r2SCAN predicts that CaAl in I4/mmm has an E_above_hull of 21 meV/atom, an E$_{coh}$ per atom of 3.11 eV atom⁻¹, a D(E$_{F}$) of 0.52 per eV per atom, a bare Sommerfeld coefficient of 2.44 mJ/(mol K²) and a crystal density of 2.16 g/cm^3.
r2SCAN+rVV10 predicts that Rb$_{2}$Np$_{2}$Se$_{5}$ in Cmce has an E_above_hull of 49 meV/atom, an E$_{coh}$ per atom of 4.35 eV atom⁻¹, a D(E$_{F}$) of 0.18 per eV per atom, a bare Sommerfeld coefficient of 3.87 mJ/(mol K²), a crystal density of 6.61 g/cm^3 and a formation enthalpy with spin-orbit coupling of -1.563 eV atom⁻¹.
r2SCAN gives HoRu2Si2 in I4/mmm an E_above_hull of 0.0 meV/atom, a D(E$_{F}$) of 0.42 per eV per atom, a bare Sommerfeld coefficient of 4.90 mJ/(mol K²) and a crystal density of 8.58 g/cm^3.
r2SCAN predicts that SrFe$_{2}$In$_{3}$ in Cmcm has an E_above_hull of 249 meV/atom, an E$_{coh}$ per atom of 3.13 eV atom⁻¹, a D(E$_{F}$) of 0.50 per eV per atom, a bare Sommerfeld coefficient of 7.14 mJ/(mol K²) and a crystal density of 6.59 g/cm^3.
r2SCAN predicts that TiPd$_{6}$Sn in P4/mmm has an E_above_hull of 0.0 meV/atom, an E$_{coh}$ per atom of 4.65 eV atom⁻¹, a D(E$_{F}$) of 0.23 per eV per atom, a bare Sommerfeld coefficient of 4.32 mJ/(mol K²), a crystal density of 10.86 g/cm^3 and a formation enthalpy with spin-orbit coupling of -0.578 eV atom⁻¹.
r2SCAN predicts that RhIrCuSn in F-43m has an E_above_hull of 42 meV/atom, an E$_{coh}$ per atom of 5.14 eV atom⁻¹, a D(E$_{F}$) of 0.35 per eV per atom, a bare Sommerfeld coefficient of 3.32 mJ/(mol K²), a crystal density of 13.47 g/cm^3 and a formation enthalpy with spin-orbit coupling of -0.193 eV atom⁻¹.
r2SCAN predicts that Pd5AgAl6 in P2/m has an E_above_hull of 49 meV/atom, an E$_{coh}$ per atom of 4.49 eV atom⁻¹, a D(E$_{F}$) of 0.27 per eV per atom, a bare Sommerfeld coefficient of 7.7 mJ/(mol K²) and a crystal density of 7.66 g/cm^3.
r2SCAN predicts that Zr$_{5}$ZnIn$_{3}$ in P6$_{3}$/mcm has an E_above_hull of 0.0 meV/atom, an E$_{coh}$ per atom of 4.52 eV atom⁻¹, a D(E$_{F}$) of 0.72 per eV per atom, a bare Sommerfeld coefficient of 15.30 mJ/(mol K²) and a crystal density of 7.38 g/cm^3.
r2SCAN predicts that Y$_{6}$C$_{2}$PSe$_{3}$ in C2/m has an E_above_hull of 4 meV/atom, an E$_{coh}$ per atom of 5.86 eV atom⁻¹, a D(E$_{F}$) of 0.18 per eV per atom, a bare Sommerfeld coefficient of 4.9 mJ/(mol K²) and a crystal density of 5.36 g/cm^3.
r2SCAN gives Hf$_{2}$MnPt in P4/mmm an E_above_hull of 155 meV/atom, an E$_{coh}$ per atom of 5.95 eV atom⁻¹, a D(E$_{F}$) of 0.80 per eV per atom, a bare Sommerfeld coefficient of 7.52 mJ/(mol K²), a crystal density of 14.17 g/cm^3 and a formation enthalpy with spin-orbit coupling of -0.546 eV atom⁻¹.
r2SCAN predicts that TiZn in Pmma has an E_above_hull of 25 meV/atom, an E$_{coh}$ per atom of 3.32 eV atom⁻¹, a D(E$_{F}$) of 0.56 per eV per atom, a bare Sommerfeld coefficient of 2.66 mJ/(mol K²) and a crystal density of 6.07 g/cm^3.
r2SCAN predicts that V2W3Mo in C2/m has an E_above_hull of 26 meV/atom, an E$_{coh}$ per atom of 6.56 eV atom⁻¹, a D(E$_{F}$) of 0.48 per eV per atom, a bare Sommerfeld coefficient of 6.84 mJ/(mol K²), a crystal density of 13.87 g/cm^3 and a formation enthalpy with spin-orbit coupling of -0.071 eV atom⁻¹.
r2SCAN predicts that Sc5CoBi2 in Pbam has an E_above_hull of 30 meV/atom, an E$_{coh}$ per atom of 4.22 eV atom⁻¹, a D(E$_{F}$) of 0.43 per eV per atom, a bare Sommerfeld coefficient of 8.08 mJ/(mol K²), a crystal density of 6.35 g/cm^3 and a formation enthalpy with spin-orbit coupling of -0.518 eV atom⁻¹.
r2SCAN predicts that Zr3SnB in Cmcm has an E_above_hull of 29 meV/atom, an E$_{coh}$ per atom of 5.93 eV atom⁻¹, a D(E$_{F}$) of 0.52 per eV per atom, a bare Sommerfeld coefficient of 6.15 mJ/(mol K²), a crystal density of 6.74 g/cm^3 and a formation enthalpy with spin-orbit coupling of -0.630 eV atom⁻¹.
r2SCAN gives Ca$_{4}$SiP in P4/mmm an E_above_hull of 17 meV/atom, an E$_{coh}$ per atom of 3.55 eV atom⁻¹, a D(E$_{F}$) of 0.42 per eV per atom, a bare Sommerfeld coefficient of 5.88 mJ/(mol K²) and a crystal density of 2.14 g/cm^3.
r2SCAN+rVV10 gives KPd$_{2}$Bi$_{2}$ in C2/m an E_above_hull of 19 meV/atom, an E$_{coh}$ per atom of 3.34 eV atom⁻¹, a D(E$_{F}$) of 0.49 per eV per atom, a bare Sommerfeld coefficient of 5.70 mJ/(mol K²), a crystal density of 8.41 g/cm^3 and a formation enthalpy with spin-orbit coupling of -0.325 eV atom⁻¹.
r2SCAN gives Hf$_{5}$Mn$_{4}$Zn in P4/mmm an E_above_hull of 111 meV/atom, an E$_{coh}$ per atom of 4.68 eV atom⁻¹, a D(E$_{F}$) of 0.86 per eV per atom, a bare Sommerfeld coefficient of 20.3 mJ/(mol K²), a crystal density of 11.44 g/cm^3 and a formation enthalpy with spin-orbit coupling of -0.075 eV atom⁻¹.
r2SCAN predicts that Sc$_{3}$RhAg in Cmcm has an E_above_hull of 73 meV/atom, an E$_{coh}$ per atom of 4.56 eV atom⁻¹, a D(E$_{F}$) of 0.60 per eV per atom, a bare Sommerfeld coefficient of 7.10 mJ/(mol K²) and a crystal density of 5.91 g/cm^3.
r2SCAN gives Hf$_{2}$GaAl$_{6}$ in C2/m an E_above_hull of 109 meV/atom, an E$_{coh}$ per atom of 4.41 eV atom⁻¹, a D(E$_{F}$) of 0.28 per eV per atom, a bare Sommerfeld coefficient of 6.03 mJ/(mol K²), a crystal density of 6.32 g/cm^3 and a formation enthalpy with spin-orbit coupling of -0.287 eV atom⁻¹.
r2SCAN predicts that YBi$_{2}$Cu$_{2}$O$_{4}$Se$_{2}$ in I4/mmm has an E_above_hull of 0.0 meV/atom, an E$_{coh}$ per atom of 4.53 eV atom⁻¹, a D(E$_{F}$) of 0.21 per eV per atom, a bare Sommerfeld coefficient of 5.4 mJ/(mol K²), a crystal density of 7.65 g/cm^3 and a formation enthalpy with spin-orbit coupling of -1.461 eV atom⁻¹. Measurements on YBi2Cu2O4Se2 (I4/mmm) find a Sommerfeld coefficient of 3.6 mJ/(mol K²) (in a sample slightly short of selenium, at a low temperature, from the heat capacity, on a polycrystal).
r2SCAN gives Mg$_{2}$RhIr$_{5}$B$_{2}$ in P4/mbm an E_above_hull of 51 meV/atom, an E$_{coh}$ per atom of 6.05 eV atom⁻¹, a D(E$_{F}$) of 0.53 per eV per atom, a bare Sommerfeld coefficient of 12.4 mJ/(mol K²), a crystal density of 14.26 g/cm^3 and a formation enthalpy with spin-orbit coupling of -0.350 eV atom⁻¹.
r2SCAN gives Sr$_{3}$TiRuO$_{7}$ in I4mm an E_above_hull of 6 meV/atom, an E$_{coh}$ per atom of 5.83 eV atom⁻¹, a D(E$_{F}$) of 0.11 per eV per atom, a bare Sommerfeld coefficient of 3.1 mJ/(mol K²) and a crystal density of 5.58 g/cm^3.
r2SCAN gives Fe2Pd8Au in C2/m an E_above_hull of 7 meV/atom, an E$_{coh}$ per atom of 4.28 eV atom⁻¹, a D(E$_{F}$) of 0.62 per eV per atom, a bare Sommerfeld coefficient of 16.1 mJ/(mol K²), a crystal density of 11.82 g/cm^3 and a formation enthalpy with spin-orbit coupling of -0.142 eV atom⁻¹.
r2SCAN predicts that Zr4BS3 in Cmmm has an E_above_hull of 70 meV/atom, an E$_{coh}$ per atom of 6.28 eV atom⁻¹, a D(E$_{F}$) of 0.38 per eV per atom, a bare Sommerfeld coefficient of 7.20 mJ/(mol K²) and a crystal density of 5.61 g/cm^3.